{"compound": "molybdenum trioxide-II", "space_group": "P2₁/m, No. 11", "system": "chlorine dopant on an oxygen site (Cl(O)), Wyckoff position 2e at (0.23, 0.25, 0.45)", "method": "HSE06", "remark": "further charges may be stable", "zero phonon line (hole capture at charge 0) [eV]": 2.37, "relaxation energy (hole capture at charge 0) [eV]": 0.69, "mean phonon energy (hole capture at charge 0) [meV]": 84, "lower bound on the Huang Rhys factor (hole capture at charge 0)": 8.2, "classical barrier to nonradiative capture (hole capture at charge 0) [eV]": 1.01, "emission peak if radiative (hole capture at charge 0) [eV]": 1.67}
{"compound": "SrBaGe₃", "space_group": "C2/c, No. 15", "system": "bismuth dopant on a germanium site (Bi(Ge)) (site 2 of 3), on 1 of 18 sublattice sites", "method": "PET-OMat-S (machine-learned potential)", "substitution energy [eV]": 0.2}
{"compound": "HgGe₄Te₅(01-12) surface", "space_group": "P3m1, No. 156", "method": "r2SCAN+rVV10", "surface energy [J/m2]": 0.4}
{"compound": "Li₄Co₃MnP₄O₁₆", "space_group": "Pm, No. 6", "method": "r2SCAN+U", "energy above hull [meV/atom]": 2, "density [g/cm³]": 3.68}
{"compound": "Zr3IrRhAuZn3", "space_group": "P3", "system": "Al substituting for Zn, 1 in 9", "method": "HSE06", "substitution energy [eV]": -0.7}
{"compound": "Fe₂MnSi", "space_group": "Pm-3m, No. 221", "method": "r²SCAN", "remark": "not the ground state", "largest spin moment on one atom [μB]": 3.473, "energy relative to the Fm-3m order [meV/atom]": 97.40}
{"compound": "CsCl-type ScCu", "method": "GGA-PBEsol", "density of states within about 0.2 eV of the Fermi level [states/eV per atom]": 0.675, "mean Fermi velocity [10⁵ m/s]": 4.899}
{"compound": "RhZr₆Te₂", "space_group": "P-62m, No. 189", "system": "dilute Fe dopant", "method": "r²SCAN", "remark": "it replaces Rh; with a chemical potential of -2.0 eV for the replaced atom", "heat of solution from its element [eV]": -0.25}
{"compound": "SnAg₃", "space_group": "Pm-3m, No. 221", "method": "r2SCAN+rVV10", "shear modulus [GPa]": 26, "Young's modulus [GPa]": 71, "observed": "SnAg3 (Pmmn): Young's modulus 75 GPa (nanoindentation)"}
{"compound": "RuCo₂Mg₃", "space_group": "P-3m1, No. 164", "method": "r²SCAN", "shear modulus [GPa]": 48, "Young's modulus [GPa]": 121}
{"compound": "V2Sn3S10", "space_group": "C2/m", "method": "HSE06+D3(BJ)", "largest spin moment on one atom [μB]": 1.202}
{"compound": "ZrNbO4F", "space_group": "P2221", "method": "r²SCAN", "rms displacement along one axis at 0 K (Zr) [Å]": 0.034, "rms displacement along one axis at 0 K (Nb) [Å]": 0.033, "rms displacement along one axis at 0 K (O) [Å]": 0.061, "rms displacement along one axis at 0 K (F) [Å]": 0.068}
{"compound": "cubic Laves phase Fe₂Zr", "method": "LDA", "magnetic moment [μB/atom]": 0.2, "observed": "saturation moment per atom 1.07 μB (C15)"}
{"compound": "YbKRb₂F₆", "space_group": "P2₁/c, No. 14", "method": "r²SCAN", "energy above hull [meV/atom]": 0.0, "cohesive energy [eV/atom]": 4.42, "density [g/cm³]": 4.25, "formation energy with spin-orbit coupling [eV/atom]": -3.469}
{"compound": "Al₅PN₂Sb₂", "space_group": "Imm2, No. 44", "method": "PET-OMat-S (machine-learned potential)", "lowest optical phonon at the zone centre (negative if imaginary) [cm⁻¹]": 59.03}
{"compound": "L12 CrPt3", "space_group": "Pm-3m", "method": "GGA-PBE", "spin moment of Cr [μB]": 2.75, "spin moment of Pt [μB]": 0.05, "observed": "ordered moment 2.88 μB (for Cr, polarized neutron diffraction), ordered moment 0.27 μB (Cu3Au type, for Pt, ordered state)"}
{"compound": "InMgSb", "space_group": "Pnma, No. 62", "method": "r2SCAN+rVV10", "rms displacement along one axis at 0 K (Mg) [Å]": 0.067, "rms displacement along one axis at 0 K (In) [Å]": 0.053, "rms displacement along one axis at 0 K (Sb) [Å]": 0.044}
{"compound": "CaSr₃S₄", "space_group": "Cmmm, No. 65", "method": "GGA-PBEsol", "theoretical band gap [eV]": 2.2}
{"compound": "Ge₂STe", "space_group": "I-42d, No. 122", "method": "r²SCAN", "remark": "without LO-TO splitting", "highest zone-center phonon [cm-1]": 175}
{"compound": "AlPd₂Sr", "space_group": "P6₃/mmc, No. 194", "method": "r²SCAN", "colour CIELAB (L*)": 77, "colour CIELAB (a*)": 6, "colour CIELAB (b*)": 13, "colour CIELAB (C*)": 14}
{"compound": "C₆H₄CaN₂O₅", "space_group": "P2₁/c, No. 14", "method": "r2SCAN+rVV10", "electron mass (at 12° from c) [m_e]": 2.1, "electron mass (along b) [m_e]": 3.5, "electron mass (at 12° from the normal to the bc plane) [m_e]": 3.6}
{"compound": "NiCdP₂O₇", "space_group": "C2, No. 5", "method": "r2SCAN+U, with HSE06's ε∞", "static dielectric constant": 9}
{"compound": "Rb2Na2HgAs2", "space_group": "R-3m", "method": "LDA", "volume [Å³/atom]": 33}
{"compound": "PtNiHfSc", "space_group": "F-43m, No. 216", "method": "r²SCAN", "nearest neighbours (Hf–Ni) [Å]": 2.80, "nearest neighbours (Sc–Ni) [Å]": 2.80, "nearest neighbours (Sc–Pt) [Å]": 2.80}
{"compound": "Nd₃CaTe₄", "space_group": "I4/mmm, No. 139", "method": "r²SCAN", "least plasma energy over polarisations [eV]": 2.44, "ratio of the second-greatest to the greatest of the three principal plasma energies": 1, "share of sunlight that a flat surface absorbs [%]": 50, "transmittance of daylight through a film 200 nm thick [%]": 9, "plasmonic quality −ε1/ε2 at 555 nm": 0.00, "reflectance at 555 nm [%]": 9}
{"compound": "C₁₄H₁₈Cl₂N₆O₆Pd", "space_group": "P-1, No. 2", "method": "r2SCAN+rVV10", "nearest neighbours (C–H) [Å]": 1.08, "nearest neighbours (C–O) [Å]": 1.23, "nearest neighbours (C–N) [Å]": 1.28, "nearest neighbours (O–N) [Å]": 1.35, "nearest neighbours (Pd–N) [Å]": 2.01, "nearest neighbours (Pd–Cl) [Å]": 2.31}
{"compound": "D019 PtCo₃(10-11) surface", "method": "r²SCAN", "surface energy [J/m2]": 2.4}
{"compound": "CuCaSb", "space_group": "P6₃/mmc, No. 194", "method": "HSE06", "lowest optical phonon at the zone centre (negative if imaginary) [cm⁻¹]": 56.06}
{"compound": "NiCu6Au5", "space_group": "Cmmm", "method": "r²SCAN", "electrons per atom (filled shells, Ni 3d)": 9.0, "band centre from the Fermi level (filled shells, Ni 3d) [eV]": -1.17, "electrons per atom (filled shells, Cu 3d)": 9.8, "band centre from the Fermi level (filled shells, Cu 3d) [eV]": -2.53, "electrons per atom (filled shells, Au 5d)": 9.7, "band centre from the Fermi level (filled shells, Au 5d) [eV]": -4.98}
{"compound": "Rb₅CuO₅C", "space_group": "Pmm2, No. 25", "method": "r²SCAN", "formation energy [eV/atom]": -1.5}
{"compound": "lithium orthotantalate (Li₃TaO₄)", "space_group": "C2/m, No. 12", "method": "GGA-PBEsol", "remark": "without LO-TO splitting", "highest zone-center phonon [cm-1]": 744}
{"compound": "α-VIr", "space_group": "Cmmm", "method": "r²SCAN", "electrons per atom (filled shells, V 3d)": 3.9, "band centre from the Fermi level (filled shells, V 3d) [eV]": -2.25, "electrons per atom (filled shells, Ir 5d)": 7.9, "band centre from the Fermi level (filled shells, Ir 5d) [eV]": -3.67}